Calculated properties

Ta3Ru2Al (space group P4/mmm) | DFT (r2SCAN) | softest optical mode frequency at q = 0 (negative if unstable) 74.27 cm-1
cubic diamond (C), biaxial ε_∥ = +1.6%, (001) plane | DFT (PBE) | computed E_g^dir 5.181 eV; vs observed: unstrained C (diamond, Fd-3m): smallest direct gap 7.3 eV (298 K)
Rb4(O2)3 (space group Fdd2) | DFT (r2SCAN) | enthalpy of formation -1.01 eV/atom; vs observed: Rb2O3 (I-43d): formation enthalpy -527.5 kJ/mol, or -1.093 eV/atom (298 K)
CuRbF6 (space group No. 148) | DFT (r2SCAN) | total magnetic moment per atom 0.00 μ_B/atom
rock-salt CsCl, (110)-oriented surface, 22.5 Å thick film | SCAN | CBM depth below vacuum 0.91 eV
ferrite (Fe), (111)-oriented surface, 4.1 Å thick film | DFT (PBE) | work function φ 3.88 eV; vs observed: work function 4.81 eV ((111) face)
BeAuNb5Ge (space group No. 69) | DFT (r2SCAN) | ρ 9.39 g/cm³ | cohesive energy 5.69 eV/atom | density of states at the Fermi energy 0.73 per eV per atom
InPaO4 (space group R-3m) | DFT (r2SCAN) (remark: without LO-TO splitting) | top zone-centre optical mode 591 cm-1
ZnSe6 (space group No. 5) | hybrid DFT (HSE06) | computed E_gap 1.86 eV
Ga2HgS4 (space group No. 121), (001)-oriented surface | HSE06, with the vacuum from r²SCAN+rVV10 | surface IP (HSE06) 6.10 eV | surface hybrid-functional (HSE06) electron affinity at the most stable facet 3.53 eV
Co2NiLi3O6 (space group No. 12) | r²SCAN+U | volume 8.1 Å^3/atom
SiF4 (space group No. 217) | optB86b-vdW | volume 15.7 Å^3/atom; vs observed: volume 15.83 Å³/atom (diffraction)
ordered In0.75Ga0.25Sb (space group No. 215) | SCAN | computed E_gap 0.00 eV
V3LiS4 (space group No. 164), double counting: fixed, kelvin: 600 | PBEsol+DMFT at 600 K with a fixed double counting, paramagnetic | energy gap from paramagnetic DMFT 0.0 eV | largest long-lived local moment along one axis in paramagnetic DMFT 2.5 μ_B | largest single-axis instantaneous local moment from dynamical mean-field theory 2.80 μ_B
Be2NiCo (space group No. 123) | DFT (r2SCAN) | enthalpy of formation -0.35 eV/atom
Ta5USi3 (space group No. 69) | DFT (PBE) | ρ 13.38 g/cm³ | energy relative to competing phases 52 meV per atom | cohesive energy 7.23 eV/atom | density of states at the Fermi energy 0.83 per eV per atom
W2Se3S (space group Cm) | PBE+D3(BJ) | average distance between S and its 3 nearest neighbours 2.411 Å | average distance between Se and its 3 nearest neighbours 2.535 Å
SnPd2Mg (space group No. 225), pair: Mg Sn | PET-MAD, in a cluster expansion on structures that the potential relaxed and DFT didn't | disordering temperature from a cluster expansion fitted to a machine-learning potential 2190 K | temperature of complete disorder from a cluster expansion fitted to a machine-learned potential 2220 K | fraction of antisite defects at 1000 K (ML potential cluster expansion) 0.1 % | energy of ordering from the cluster expansion of a machine-learned force field 77 meV per atom
matlockite-type SrFBr (space group P4/nmm) | DFT (PBE) | static k value 10.0
MoSeTe, freestanding sheet, 180°-twisted bilayer, Se-on-Mo stacking | SevenNet-l3i5+D3(BJ) (machine-learned potential) | binding energy per unit area between the two layers 0.564 J/m^2
GeSn2ZnO4 (space group P4/nmm) | DFT-LDA | effective mass of electrons 0.43 mₑ
AlScLa2O6 (space group No. 148) | DFT (r2SCAN) | ρ 6.14 g/cm³ | cohesive energy 6.96 eV/atom
antifluorite K2Te, biaxial ε_∥ = -2%, (001) plane | DFT (PBEsol) | volume 42.9 Å^3/atom; vs observed: unstrained K2Te (Fm-3m): volume 45.15 Å³/atom (diffraction)
Hg4SeS3 (space group P-43m) | DFT (r2SCAN) (remark: doubtful: it includes the strain energy of another functional's geometry) | E_mix (ref. HgS and HgSe, both F-43m) 3.835 meV per atom